Calculated properties

Compound, Space group, System, Method, Remark, Result, observed
(110) TaFe surface, No. 221, slab thickness = 4.3 Å, GGA-PBEsol, -, total magnetic moment per atom 0.00 μB/atom, -
YBiCr2O6, No. 146, -, HSE, -, calculated E_g^dir 3.64 eV; calculated E_g (with SOC) 3.17 eV, -
GePoS, No. 11, -, OFR2, -, "near-Fermi-level density of states (DOS, window half-width ≈ 0.4 eV) 0.495 states/eV per atom", -
amorphous Si91O9 at 2.122 g/cm³, -, -, r2SCAN+rVV10, a learned potential made the glass, specific heat capacity in the harmonic approximation at 500 K 0.844 J/(g K); specific heat capacity in the harmonic approximation at 600 K 0.866 J/(g K), -
Sc3FePd2, No. 123, -, r²SCAN, -, Re ε_r at 633 nm wavelength -4.6; imaginary relative permittivity (2nk) at 633 nm 11, -
WAl6, No. 63, -, r²SCAN, -, EFG V_zz (W) -5.31 ×10²¹ V/m²; EFG asymmetry parameter η at the W site 0.49, -
BaAl2Sb2O7, No. 155, -, "G0W0 from r2SCAN, before the exciton", -, "calculated E_g (G0W0, no excitonic correction) 5.70 eV", -
Mo2Co2PtNi, No. 123, with the lattice vectors of Fe2Co2PtNi, LDA, -, calculated E_g 0.00 eV, -
Zn2In2Se5, No. 160, -, r2SCAN+rVV10, -, DOS effective mass m_d* of the conduction band 0.075 m_0; conduction-band effective DOS at 300 K 5.2e+17 per cm³; energy separation to the next conduction band 0.92 eV; effective hole mass 0.80 m_0; density-of-states mass m_d* for holes 2.0 m_0; 300 K effective density of valence-band states N_V 6.8e+19 per cm³, -
RbK2Ag3As2, No. 166, -, HSE, -, calculated E_g^dir 1.62 eV, -
ZrTiZn4, No. 216, "indium atom occupying a zinc lattice site (In_Zn), 1/16 substitution", r²SCAN, -, "near-Fermi-level density of states (DOS, window half-width ≈ 0.4 eV) 0.412 states/eV per atom; spin polarization P close to the Fermi level -4.02 %; total magnetic moment per cell 10.01 μ_B; largest local magnetic moment (spin contribution) 1.485 μ_B", -
AlTiW2O8, No. 2, -, r2SCAN+U, -, elastic constant C45 8.7 GPa; elastic constant C46 -30.7 GPa; elastic constant C56 -7.3 GPa, -
Co3Ni, P4/mmm, -, r²SCAN, -, imaginary part of the dielectric constant due to interband transitions at 3 eV 16; imaginary part of the dielectric constant due to interband transitions at 5 eV 4.0, -
filled skutterudite CeRu4As12, -, -, r²SCAN, -, EFG asymmetry parameter η at the As site 0.41; magnitude of e²qQ/h at the As site 109 MHz; highest zero-field quadrupole resonance frequency of the As nuclei 55.8 MHz, -
C16H18N4O2, No. 2, -, r2SCAN+rVV10, -, electron effective mass along a direction 2° from [100] 2.3 m_0; electron mass 19° off the ab-plane normal 6.7 m_0; electron effective mass m_e* (20° off the b-axis) 25 m_0, -
Mg3Cd2HgTe6, No. 8, under uniaxial strain of +3% in the [100] direction, vdW-DF2, -, effective mass of electrons 0.09 m_0, -
CaF2, Fm-3m, La on Ca's site next to a vacancy of Ca, HSE, -, total magnetic moment in charge state 0 1 μ_B; total magnetic moment in charge state -1 0 μ_B, -
NaCdInBr4, P21/m, -, r2SCAN+rVV10, -, DOS-weighted average of E − E_VBM over occupied Br 4p states -2.10 eV, -
I-Cu2WS4, -, -, an optimally tuned hybrid with spin-orbit coupling, -, calculated E_g 2.56 eV, "band gap = 2.1 eV (powder, diffuse reflectance)"
Hf6PtSn, No. 148, -, GGA-PBEsol, -, volume per atom 19.8 Å3/atom, -
YbSc2Bi, No. 63, -, r2SCAN+rVV10, -, Fermi-level DOS projected onto Yb 5d orbitals (per eV per Yb atom) 0.25; Fermi-level DOS projected onto Yb 4f orbitals (per eV per Yb atom) 0.89; Fermi-level DOS projected onto Sc 3d orbitals (per eV per Sc atom) 0.60; Fermi-level DOS projected onto Bi 6s orbitals (per eV per Bi atom) 0.004; Fermi-level DOS projected onto Bi 6p orbitals (per eV per Bi atom) 0.081, -
C14H13CuN5O2, No. 2, -, r2SCAN+rVV10, -, mean Bader effective charge Q_B of Cu 1.10 e; mean Bader effective charge Q_B of C 0.26 e; mean Bader effective charge Q_B of O -1.17 e; mean Bader effective charge Q_B of N -0.66 e; mean Bader effective charge Q_B of H 0.07 e, -
CaIrRuSi2, No. 119, -, r²SCAN, -, "near-Fermi-level density of states (DOS, window half-width ≈ 0.2 eV) 0.462 states/eV per atom", -
Ti3C2N, Immm, -, vdW-DF3-opt2, doubtful: it includes the strain energy of another functional's geometry, ΔH_f -1.36 eV per atom, -
Cr4SiN3, P63/mmc, -, r²SCAN, not the ground state, calculated E_g 0.00 eV, -
Cu3NbSe2S2, No. 35, "sulfur antisite on the selenium site (S_Se), growth conditions giving the lowest defect formation energy", r2SCAN with HSE06 band edges, -, "defect formation energy ΔH_D,q (q = 0, E_F = E_V) -0.01 eV", -
enargite Cu3AsS4, -, -, r2SCAN + SOC, "The undoped crystal's own electrons and holes change the coefficient by 10 μV/K or more up to 10¹⁸ per cm³ at 300 K, up to 10²⁰ at 600 K and up to 10²⁰ at 900 K, and the second set's often at heavier doping and lower temperature too. Those values, of which some even have their sign reversed, hang on the gap, and on giving electrons and holes the same relaxation time. r2SCAN usually makes a gap too narrow. HSE06 gives these bands a gap of 0.94 eV", undoped electrical conductivity over relaxation time along the c axis at 300 K 0.043 ×10¹⁸ per Ω m s; undoped electrical conductivity over relaxation time along the c axis at 600 K 0.59 ×10¹⁸ per Ω m s; undoped electrical conductivity over relaxation time along the c axis at 900 K 2.3 ×10¹⁸ per Ω m s, -
"Zr(0001)/Li2O(111), lattice match 2", -, -, r2SCAN+rVV10 with HSE06 band edges, this method failed a lab check: a barrier's change between two metals on one substrate, Schottky barrier height for electrons 3.80 eV; Schottky barrier height for holes 2.87 eV, -
Mg2HfO4, No. 227, conduction-band electrons, HSE06 + SOC, -, (S²σ/τ)_max at T = 300 K 2.6 ×10¹⁰ W/(m K² s); (S²σ/τ)_max at T = 600 K 7.2 ×10¹⁰ W/(m K² s); (S²σ/τ)_max at T = 900 K 13 ×10¹⁰ W/(m K² s), -
V3O4, No. 141, -, r2SCAN+U, -, largest altermagnetic splitting between spin-up and spin-down bands 0.15 eV; average altermagnetic spin splitting 0.034 eV; energy by which the lowest altermagnetic ordering is favored over its best non-AM competitor 0.8 meV per magnetic atom, -
CsLi3Cl4, No. 65, -, GGA-PBEsol, -, "average ε_∞ 2.934; n_avg (long-wavelength limit, mean over directions) 1.713", -
La8Mg2Al, No. 12, -, r²SCAN, -, worst-axis ρ_0λ 32.0 ×10⁻¹⁶ Ω m², -